DFT results

Sr3AsBi (space group Pmmn, no. 59)
functional: PET-MAD-S 1.6 (machine-learned potential)
formation energy from the elements: -1.24 eV/atom

Ba2NiPt3Sb4 (space group P-4m2, no. 115)
functional: r²SCAN
formation energy from the elements: -0.81 eV/atom

Ta5W8Cu (space group P4/mmm, no. 123)
functional: r²SCAN
formation energy from the elements: -0.06 eV/atom

Mo2CuAl9 (space group P312)
functional: r²SCAN
formation energy from the elements: -0.20 eV/atom

AcBN2 (space group P-1)
functional: r²SCAN
formation energy from the elements: -1.50 eV/atom

La2AgAuIn6 (space group P4mm), 2 + 2 superlattice
functional: vdW-DF3-opt1
formation energy from the elements: -0.44 eV/atom

GdRh2 (space group Fd-3m)
functional: r2SCAN+D4
formation energy from the elements: -0.73 eV/atom
observed: formation enthalpy = -196 kJ/mol, or -0.678 eV per atom (by direct synthesis calorimetry)

ScGa2Al3 (space group C2/c, no. 15)
functional: r²SCAN
formation energy from the elements: -0.27 eV/atom

Tb3Ga5O12 garnet
functional: r²SCAN
formation energy from the elements: -2.83 eV/atom

La2RuP (space group Amm2, no. 38)
functional: r²SCAN
formation energy from the elements: -0.92 eV/atom

YRu2GaSi (space group I4mm, no. 107)
functional: MACE-MPA-0 (machine-learned potential)
formation energy from the elements: -0.69 eV/atom

Sn5Zn2Se3Te4 (space group Imm2)
functional: WC
remark: doubtful: it includes the strain energy of another functional's geometry
formation energy from the elements: -0.30 eV/atom

Y4FeIn (space group C2/c)
functional: r²SCAN
formation energy from the elements: -0.16 eV/atom

SnTaNbO6 (space group Cm, no. 8)
functional: r2SCAN+rVV10
formation energy from the elements: -2.61 eV/atom

RePt2SSe5 (space group P3m1, no. 156)
functional: r2SCAN+rVV10
remark: doubtful
formation energy from the elements: -0.31 eV/atom

LiRhS2 (space group Fd-3m, no. 227)
functional: r2SCANh
formation energy from the elements: -0.99 eV/atom